Simulation summary

* Ge₃Zr₅ (P6₃/mcm), temperature: 300 K: DFT (r2SCAN) 50% quantile of the κL-weighted phonon frequency distribution 80 cm^-1, 90% quantile of the κL-weighted phonon frequency distribution 180 cm^-1
* CuLuO₈W₂ (P2/c): DFT (r2SCAN) ⟨ħω_LO⟩ 47 meV
* Ag2Br2Cl (C2/c): hybrid DFT (HSE06) calculated band gap 0.00 eV
* zinc-blende BeS (F-43m), holes: r²SCAN + spin-orbit coupling maximum PF/τ at 300 K with a Seebeck coefficient of at least 100 μV/K in magnitude 18 ×10¹⁰ W/(m K² s)
* C₄H₆N₄ (C2/c): r²SCAN+rVV10 mean atomic volume 8.4 Å3/atom [measured: volume = 8.98 Å³/atom (153 K, diffraction)]
* Cd₈PdTe₁₂Zn₃ (P1): r²SCAN+rVV10 density ρ 5.88 g/cm^3, decomposition energy ΔEd (compound minus competing phases) 65 meV/atom, cohesion energy 2.54 eV per atom
* Sr2ZnP (Amm2): r²SCAN+rVV10 stiffness coefficient c11 75.0 GPa, stiffness coefficient c12 28.0 GPa, stiffness coefficient c13 27.5 GPa, stiffness coefficient c22 80.9 GPa, stiffness coefficient c23 23.0 GPa, stiffness coefficient c33 73.3 GPa
* Cu₂S₂Sr (I4₁/amd): hybrid DFT (HSE06) calculated band gap 3.07 eV
* Rb2AuAgS2 (C2/m): DFT (r2SCAN) (remark: without LO-TO splitting) maximum zone-center phonon frequency (no LO-TO splitting) 344 cm^-1
* H₄O₁₂S₃Sr (P1̄): r²SCAN+rVV10 stiffness coefficient c11 61.1 GPa, stiffness coefficient c12 30.9 GPa, stiffness coefficient c13 15.4 GPa, stiffness coefficient c22 41.5 GPa, stiffness coefficient c23 11.1 GPa, stiffness coefficient c33 27.3 GPa
* AlIn₂N₅Y₂ (R3̄m): WC calculated band gap 1.31 eV
* Ge₄Hf₂Ta₄TiV (Amm2): hybrid DFT (HSE06) (remark: doubtful: the cell and its end members may not have kept one structure) HfTiTa₂Ge₂–HfVTa₂Ge₂ mixing energy (I4mm endmembers as reference) -0.668 meV/atom
* Ag₂Al₂Ca (P4/nmm): DFT (r2SCAN) silver 4d occupation number per atom 9.8, DOS-weighted average of E − EF over occupied Ag 4d states -5.60 eV, aluminum 3p occupation number per atom 2.6, DOS-weighted average of E − EF over occupied Al 3p states -2.57 eV
* Ti3Ni12Sn (P4/mmm): DFT (r2SCAN) CIELAB lightness L* 84, a* (CIELAB colour) 2, CIELAB b* -1, C*ab 2
* C₂NbTa (P6̄m2): MS0 ΔHf -0.40 eV per atom
* Cl₆Fr₂InTl (Fm3̄m): r²SCAN+rVV10 energy above hull (E_hull) 1 meV/atom, density ρ 4.86 g/cm^3, formation energy per atom including spin-orbit coupling -1.791 eV per atom
* Si0.84375Ge0.125Sn0.03125/Si0.75Ge0.25 on Si0.75Ge0.25(001): HSE06 + spin-orbit coupling conduction band offset of Si₀.₇₅Ge₀.₂₅ with respect to Si₀.₈₄₃₇₅Ge₀.₁₂₅Sn₀.₀₃₁₂₅ 0.0274 eV, valence band offset of Si₀.₈₄₃₇₅Ge₀.₁₂₅Sn₀.₀₃₁₂₅ with respect to Si₀.₇₅Ge₀.₂₅ -0.0101 eV, calculated energy gap of Si₀.₈₄₃₇₅Ge₀.₁₂₅Sn₀.₀₃₁₂₅ 1.00 eV, calculated energy gap of Si₀.₇₅Ge₀.₂₅ 1.02 eV
* Mo₃N₂ (C2/m), temperature: 300: DFT (r2SCAN) (remark: without scattering by electrons; metallic, and in good metals electrons carry most of the heat; the lattice part leaves out scattering by electrons, so may be too high) highest principal lattice thermal conductivity (LTC) at 300 K from an r2SCAN phonon BTE calculation 19.57 W m-1 K-1, isotope-pure κph at T = 300 K, averaged over directions (BTE, r2SCAN) 20.43 W m-1 K-1, κ_lat along the a axis at 300 K from the phonon Boltzmann equation in r2SCAN 19.56 W m-1 K-1, κph(300 K) parallel to b from the Peierls–Boltzmann equation at the r²SCAN level 17.48 W m-1 K-1, lattice thermal conductivity along the c axis at 300 K (BTE, r2SCAN) 18.67 W m-1 K-1
* TiIrAl5 (P4/mmm): SCAN mean atomic volume 16.0 Å3/atom
* BrClInK (P4mm): r²SCAN+rVV10 potassium 3p occupation number per atom 6.0, occupied K 3p band centre relative to the VBM -14.09 eV, indium 5s occupation number per atom 1.9, occupied In 5s band centre relative to the VBM -3.20 eV, indium 5p occupation number per atom 0.9, bromine 4p occupation number per atom 5.4
* Au₂Ca (P6₃/mmc): DFT (r2SCAN) bulk modulus B0 68 GPa
* HHoO(110) slab (F4̄3m), 9.2 Å thick film: hybrid DFT (HSE06) VBM depth below vacuum 5.22 eV
* SrCaGe2TeS3 (Pm): DFT-PBEsol Hill shear modulus 20.24 GPa, polycrystalline Young's modulus (Hill) 51.23 GPa, ν_VRH 0.265, longitudinal wave velocity of the polycrystalline aggregate 3.901 km/s, transverse elastic wave velocity in the polycrystal 2.205 km/s
* Sn3SeTe2 (P-3m1): r²SCAN+rVV10 ΔHf -0.33 eV per atom